GW (G₀W₀@r2SCAN) run on hexagonal calcium zinc oxysulfide (space group #186) finished: theoretical E_g = 4.6 eV; vs observed: optical gap 4.5 eV (the peak of the host exciton's band, not its onset, at 10 K, by luminescence excitation spectroscopy, on a powder)
r2SCAN meta-GGA run on trigonal TaSi2C3 (space group #156), +2% uniaxial strain along [0001], other dimensions held finished: theoretical E_g = 0.0 eV